Simulation summary

We ran r2SCAN on Ce3CuS6 [Cmc2_1, #36] and found that its volume is 23 Å³ per atom.

When Sr2Au6Sn [C2/m, #12] is calculated with HSE06, the volume is 23 Å³ per atom.

We ran MACE-MPA-0 (machine-learned potential) on CrIr3Rh2 [Amm2, #38] and found that its volume is 14 Å³ per atom.

When K2TlCu2Cl6 [C2/m, #12] is calculated with r²SCAN+U+rVV10, the volume is 28 Å³ per atom.

When HfV2N [P4/nmm, #129] is calculated with r2SCAN, the volume is 13 Å³ per atom.

When ScBiS3 [R3c, #161] is calculated with LDA, the volume is 23 Å³ per atom.

When Sn2Ge2SeS3 [Pm, #6] is calculated with rev-vdW-DF2, the volume is 23 Å³ per atom.

We ran r²SCAN+rVV10 on C19H16BrOP [P2_1, #4] and found that its volume is 11 Å³ per atom.

We ran r²SCAN+U on nickel(II) pyrovanadate [C2/m, #12] and found that its volume is 12 Å³ per atom. When Ni2V2O7 (P21/c) is measured, the volume is 11.33 Å³/atom (diffraction).

When B7NP6 [I-4m2] is calculated with PET-OMat-S (machine-learned potential), the volume is 11 Å³ per atom.

We ran SG4 on CdHg3Zn3Te7 [R3m, #160] (ε_biax = +2.4% in the (0001) plane) and found that its volume is 33 Å³ per atom.

We ran PBEsol on Ga4Al3NAs6 [R3m, #160] and found that its volume is 21 Å³ per atom.

We ran r2SCAN on Fe3Pt2Pd [Imma, #74] (spin polarization neglected) and found that its volume is 13 Å³ per atom.

When dizirconium carbide [R-3m, #166] is calculated with HSE06, the volume is 17 Å³ per atom.

We ran r2SCAN on Li7NbO6 [R3] (+2% biaxial strain in the (11-20) plane) and found that its volume is 9 Å³ per atom.

We ran HSE06 on Mg2Sb2S4BrCl [Cm, #8] and found that its volume is 24 Å³ per atom.